Computed values

| compound | space group | theory | computed minimum direct band gap [eV] | computed Eg (with SOC) [eV] | observed |
|---|---|---|---|---|---|
| Cd5TeSe4 | Imm2 | HSE06 | 1.25 | 1.13 | CdSe0.8Te0.2 (alloy, P63mc): band gap 1.56 eV (film, optical absorption), band gap 1.56 eV (film, optical absorption) |